First-principles data

antifluorite Na2S [Fm-3m], -2% biaxial strain in the (001) plane / MACE-MPA-0+D3(BJ) (machine-learned potential) / volume: 21.9 Å³/atom; vs experiment: unstrained Na2S (Fm-3m): volume = 23.39 Å³/atom (diffraction)
orthorhombic PbPt2Yb [#51] / r2SCAN+rVV10 / volume: 21.4 Å³/atom
hexagonal niobium(IV) carbide (NbC) [#187] / DFT-PBEsol / volume: 11.3 Å³/atom; vs experiment: NbC (Fm-3m): volume = 11.16 Å³/atom (diffraction)
wurtzite cadmium(II) sulfide, (0001)-plane biaxial strain: +0.5% / DFT-PBEsol / volume: 24.9 Å³/atom; vs experiment: unstrained CdS (P63mc): volume = 25.12 Å³/atom (diffraction)
LiCaBi2 [Fm-3m] / DFT-r2SCAN / volume: 27.9 Å³/atom
monoclinic Ca2Fe3O8 [#5] / r2SCAN+U / volume: 11.9 Å³/atom
trigonal As2Cs2Mg [#152] / DFT-r2SCAN / volume: 37.8 Å³/atom
rhombohedral NNaOSi [#160] / DFT-r2SCAN / volume: 16.3 Å³/atom
tetragonal Cs2InNbS4 [#121] / r2SCAN+rVV10 / volume: 32.3 Å³/atom
hexagonal BGe3Nb2Zr3 [#193] / DFT-r2SCAN / volume: 16.8 Å³/atom
cubic AlBr6Cs2Li [#225] / DFT-r2SCAN / volume: 30.6 Å³/atom
tetragonal AgGe2LaMn [#119] / DFT-r2SCAN / volume: 20.4 Å³/atom
monoclinic CCd2Cl5N [#8] / r2SCAN+rVV10 / volume: 27.8 Å³/atom
hexagonal C2TaV [#187] / DFT-PBE / volume: 12.1 Å³/atom
rhombohedral Li4NiO8Rh3 [#166] / DFT-r2SCAN / volume: 9.2 Å³/atom
Ti2GaC MAX phase [P63/mmc] / PET-MAD-S 1.6 (machine-learned potential) / volume: 13.6 Å³/atom